Computed values

G0W0 from r2SCAN predicts that Bi2Te2Se (R-3m) (start: r²SCAN) has a lowest direct Eg^QP (G0W0 from r2SCAN) of 0.44 eV and a lowest direct bandgap relative to the fundamental bandgap (one-shot GW from r2SCAN) of 0.00 eV. As measured, Bi2Te2Se (R-3m) has a band gap of 0.3 eV.

G0W0 from r2SCAN predicts that BeGeN2 (P-4m2) (start: r²SCAN) has a lowest direct Eg^QP (G0W0 from r2SCAN) of 4.92 eV and a lowest direct bandgap relative to the fundamental bandgap (one-shot GW from r2SCAN) of 0.00 eV. Experiment gives BeGeN2 (Pmc21) a band gap of 4.9 eV (powder, diffuse reflectance).